Calculated properties

crystal & symmetry & case & experimental value & functional & remark & result \\
\hline
TaTi & P4/nmm & 4 + 4 superlattice & - & r2SCAN meta-GGA & - & average DOS within approximately ±0.4 eV of the Fermi level 1.640 states/eV per atom \\
orthorhombic Ba3SiAs4 & Pnma & - & - & r2SCAN+SOC & - & r²SCAN bandgap including SOC 1.30 eV \\
SrSe2 & I4/mcm & holes & - & HSE06+SOC & - & Seebeck coefficient (1e+18 cm⁻³ doping, 900 K) 576 uV/K; Seebeck coefficient (1e+19 cm⁻³ doping, 900 K) 379 uV/K; Seebeck coefficient (1e+20 cm⁻³ doping, 900 K) 194 uV/K; Seebeck coefficient (1e+21 cm⁻³ doping, 900 K) 71 uV/K \\
trigonal BS & P-3m1 & - & BS (rhombohedral r-BS, R-3m): bulk modulus = 42.2 GPa (powder, 300 K, synchrotron X-ray diffraction in diamond anvil cell) & r2SCAN+rVV10 & - & bulk modulus B 29.6 GPa \\
PbZr11N16 & Pm & - & - & r2SCAN meta-GGA & - & density 6.76 g/cm3; E_coh per atom 6.62 eV atom⁻¹ \\
trigonal Ca2SnSe3(10-12) & P-3m1 & Ca2SnSe3-terminated, with Ca2SnSe3 beneath, from the bulk band edges & - & r2SCAN+rVV10 & - & E_vac − E_CBM 2.43 eV \\
trigonal In3Ga5O9N2 & P3m1 & - & - & HSE06 hybrid DFT & - & theoretical smallest direct gap 2.39 eV; theoretical band-gap energy (incl. SOC) 2.38 eV; density 6.58 g/cm3; E_compound − E_competing phases 27 meV/atom \\
rhombohedral SbAs & R-3m & - & - & HSE06 hybrid DFT & - & theoretical 1L band gap 2.04 eV \\
hexagonal TiTa3S6 & P6322 & - & - & r2SCAN meta-GGA & - & magnetic moment at the Ti site 0.81 μB \\
HgZnSe2 & P-4m2 & - & - & r2SCAN+SOC & The undoped crystal's own electrons and holes change the coefficient by 10 μV/K or more up to 10¹⁸ per cm³ at 600 K and up to 10¹⁹ at 900 K, and the second set's often at heavier doping and lower temperature too. Those values, of which some even have their sign reversed, hang on the gap, and on giving electrons and holes the same relaxation time. r2SCAN usually makes a gap too narrow. HSE06 gives these bands a gap of 0.79 eV & intrinsic conductivity per unit relaxation time (σ/τ) at T = 300 K 0.0021 ×10¹⁸ per Ω m s; intrinsic conductivity per unit relaxation time (σ/τ) at T = 600 K 0.13 ×10¹⁸ per Ω m s; intrinsic conductivity per unit relaxation time (σ/τ) at T = 900 K 0.62 ×10¹⁸ per Ω m s \\
HfZr7N8O4 & Imm2 & - & - & AM05 & doubtful: it includes the strain energy of another functional's geometry & ΔH_f -2.14 eV atom⁻¹ \\
Pm-3m VIr3(111) on Pm-3m PdCu3(111) & - & - & - & r2SCAN+rVV10 & - & work of separation (WoS) 4.35 J/m2; shortest interatomic distance across the interface 2.63 Å; Φ(VIr3) − Φ(PdCu3) 0.65 eV \\
triclinic Ba3Pb2SbO9 & P-1 & - & - & r2SCAN meta-GGA & - & Sb 5s orbital occupancy per atom 0.7; barycentre of the filled part of the Sb 5s band referenced to the Fermi energy -9.09 eV; Sb 5p orbital occupancy per atom 1.1; barycentre of the filled part of the Sb 5p band referenced to the Fermi energy -5.70 eV; O 2p orbital occupancy per atom 5.1; barycentre of the filled part of the O 2p band referenced to the Fermi energy -3.29 eV \\
orthorhombic Fe2ScOsO8 & Cmmm & - & - & r2SCAN+U & - & first-neighbor distance r(Os–O) 1.86 Å; first-neighbor distance r(Fe–O) 1.93 Å; first-neighbor distance r(Sc–O) 2.02 Å \\
rhombohedral CaZnHf2O6 & R-3 & - & - & r2SCAN meta-GGA & - & ΔH_f -3.21 eV atom⁻¹ \\
monoclinic BaIn2F8 & C2/m & - & - & r2SCAN meta-GGA & - & first-neighbor distance r(In–F) 2.17 Å; first-neighbor distance r(Ba–F) 2.70 Å \\
NaAgIn2Se3Te & P1 & - & - & SevenNet-l3i5 (machine-learned potential) & - & elastic Debye temperature θ_D 143.9 K \\
hexagonal ReO3 & P6/mmm & - & ReO3 (Pm-3m): volume = 13.02 Å³/atom (diffraction) & r2SCAN meta-GGA & - & average volume per atom 10.3 A^3/atom \\
TaNbOs6 & P-6m2 & - & - & r2SCAN meta-GGA & - & incompressibility 352 GPa \\
hexagonal Ca3As2P & P-62m & - & - & HSE06+SOC & - & n_i(300 K) 7.5e+15 cm⁻³; n_i(600 K) 8.9e+17 cm⁻³; n_i(900 K) 6.2e+18 cm⁻³ \\
cubic Ti3In & Pm-3m & - & - & PET-OMAD-S (machine-learned potential) & - & average volume per atom 17.4 A^3/atom \\
orthorhombic CsPdNpSe3 & Cmcm & - & - & r2SCAN+rVV10 & - & average QTAIM charge of Cs 0.79 e; average QTAIM charge of Pd -0.04 e; average QTAIM charge of Np 1.81 e; average QTAIM charge of Se -0.85 e \\
monoclinic K2HfTe3(131) & C2/m & - & - & r2SCAN meta-GGA & - & E_surf 0.20 J/m2 \\
monoclinic Hf2Ti2SnS10 & C2/m & (100) in-plane biaxial strain of +0.8% & - & rev-vdW-DF2 & - & m_h* (harmonic average over directions) 0.671 m_e; strain energy per atom 0.664 meV/atom; average in-plane stress (tensile positive) 0.762 GPa \\